{"compound": "Li8O8SiSn", "space_group": "Amm2", "method": "MACE-MPA-0 (machine-learned potential)", "mean atomic volume [Å3/atom]": 10.3}
{"compound": "CrLaN3", "space_group": "C2/c", "method": "r²SCAN", "mean atomic volume [Å3/atom]": 14.8}
{"compound": "PbO2", "space_group": "I4/m", "system": "-3% uniaxial strain along [110]", "method": "CHGNet 0.3.0 (machine-learned potential)", "mean atomic volume [Å3/atom]": 18.0, "lab value": "unstrained PbO2 (P42/mnm): volume 13.87 Å³/atom (diffraction)"}
{"compound": "Au3BeSr", "space_group": "P4/nmm", "method": "r²SCAN", "mean atomic volume [Å3/atom]": 20.0}
{"compound": "CaCrO4", "space_group": "Imma", "method": "r²SCAN", "mean atomic volume [Å3/atom]": 13.9, "lab value": "CaCrO4 (I41/amd): volume 13.89 Å³/atom (diffraction)"}
{"compound": "O12PuRb4U3", "space_group": "I4/mmm", "method": "r2SCAN+U", "mean atomic volume [Å3/atom]": 16.3}
{"compound": "Ir6V3W", "space_group": "P21/m", "method": "r²SCAN", "mean atomic volume [Å3/atom]": 14.0}
{"compound": "IrLaPt", "space_group": "Imma", "method": "GGA-PBEsol", "mean atomic volume [Å3/atom]": 18.9}